According to AMSET (on r2SCAN's bands), monoclinic Ba2BiTaO6 (light: sun, lifetime: 1, gap: HSE06, bands: semilocal, hole mobility: 0.98) (remark: with an input set by hand) has a μe in the photovoltaic cell of 63.7 cm²/Vs. According to PET-MAD-S 1.6 (machine-learned potential), Al7P3As3Sb (R3m) has a mean atomic volume of 23 A^3/atom. At the r2SCAN meta-GGA level, BaRh(PO4)2 (C2/m) shows a principal EFG component Vzz at the P site of -2.41 ×10²¹ V/m² and an asymmetry parameter of the electric field gradient at P of 0.04. According to r2SCAN meta-GGA, TiMnO3 (R3c) (at 7.5 GPa) has a largest local magnetic moment (spin contribution) of 4.401 μB. As measured, TiMnO3 (R3c) at ambient pressure has an ordered moment of 3.9 μB (for Mn, 2 K, neutron diffraction). According to DFT (PBEsol), Pb2Cd2SnSe5 (C2/m) has a mean atomic volume of 26 A^3/atom. According to r2SCAN shifted to the HSE06 gap, Ca4Nb2O9 (P1) has an absorption threshold for vertical transitions at α = 1 μm⁻¹ of 4.74 eV, a computed absorption onset energy minus bandgap of 0.66 eV, an absorption threshold for vertical transitions at α = 10 μm⁻¹ of 5.18 eV, an absorption coefficient at 589 nm from direct transitions of 0.00 per μm and a η_max of an ideal 0.5 μm thick solar cell (direct transitions only) of 0.0 %. According to r2SCAN meta-GGA, Hf3RhCu2 (Cmmm) has an electronic density of states N(EF) with SO coupling of 0.83 per eV per atom and an E_coh (SOC) of 5.57 eV/atom. At the PET-MAD-S 1.6 (machine-learned potential) level, hexagonal diamond elemental tin shows a mean atomic volume of 36 A^3/atom. Experimentally, Sn (I41/amd) has a volume of 27.05 Å³/atom (diffraction). At the r2SCAN meta-GGA level, Y2Cr2CSi2 (C2/m) shows a formation energy of -0.6 eV/atom. At the r2SCAN+rVV10 level, C6H9GdO9 (P2_1) shows an energy above the convex hull of 134 meV/atom, an energy of cohesion of 5.01 eV/atom and a ρ_calc of 2.70 g cm⁻³. At the r2SCAN+rVV10 level, SrCaSn2P2 (P4mm) shows a B0 of 50 GPa. At the r2SCAN+rVV10 level, Nb2TeS3 (Pm) shows an average Bader charge of Nb of 1.59 e, an average Bader charge of Te of -0.42 e and an average Bader charge of S of -0.92 e. According to r2SCAN+rVV10, TlCdRhCl6 (P312) has an E(VB) − E(VB−1) of 0.11 eV. According to r2SCAN+rVV10, Na2CdUSe4 (P2/m) has a U magnetic moment of 2.00 μB. According to WC, Ti2ZnN MAX phase (+2% biaxial strain in the (0001) plane) has a density of states within about 0.2 eV of the Fermi energy of 0.485 states/eV per atom. At the MACE-MPA-0 (machine-learned potential) level, MoW3Ir2Cu2 (C222) shows a B0 of 314 GPa.